- monoclinic Y-Pd-Pt-In compound Y3Pd2Pt4In3 (space group C2/m): GGA-PBEsol calculated density 11.71 g/cm3, N(EF) 0.44 per eV per atom
- YPtSb (space group F-43m): HSE theoretical smallest direct gap 0.89 eV; vs measured: band gap 0.16 eV (high-temperature resistivity)